Simulation summary

r2SCAN+U gives Mn7SiO12 in I41/acd a bulk modulus of 183 GPa.

r2SCAN gives intermetallic Ti5Sn3 in P63/mcm a % change in a per 1% change in cell volume of 0.30 and a Δc/c (%) per 1% ΔV/V of 0.39.

LDA gives a neutral Cs vacancy (5-fold site) in Cs3MnO3 in P1 (28-atom cell) a computed maximum gap around the Fermi energy of 0.316 eV and a computed HOMO-LUMO energy gap ΔEHL of 0.316 eV.

HSE06 gives the (01-11) surface of Ba5Nb4O15 in P-3m1 (ending in Ba over O, from the bulk band edges) a CBM depth below vacuum of 1.42 eV.

r2SCAN0 gives cesium metaphosphate in Pbcm a formation energy from the elements of -2.48 eV per atom. When CsPO3 (P21/c) is measured, the formation enthalpy is -1241 kJ/mol (298.15 K, National Bureau of Standards evaluation).

r2SCAN+U predicts that Zn2NiO4 (zinc nickel oxide) in Imma has a net spin moment of 0.00 Bohr magnetons per atom.

r2SCAN gives a (001) slab of intermetallic Fe4GaAl5 in Pmmm a specific surface energy of 1.01 J m⁻².

r2SCAN gives the 119Sn Mössbauer spectrum of ZnMnSnS4 in Imma an isomer shift at Sn nuclei (CaSnO3 or SnO2 standard) of 1.19 mm/s, a QS(Sn) of 0.56 mm/s, a principal EFG component Vzz at the Sn site of -6.70 ×10²¹ V/m² and a tin electric field gradient (EFG) asymmetry parameter of 0.21.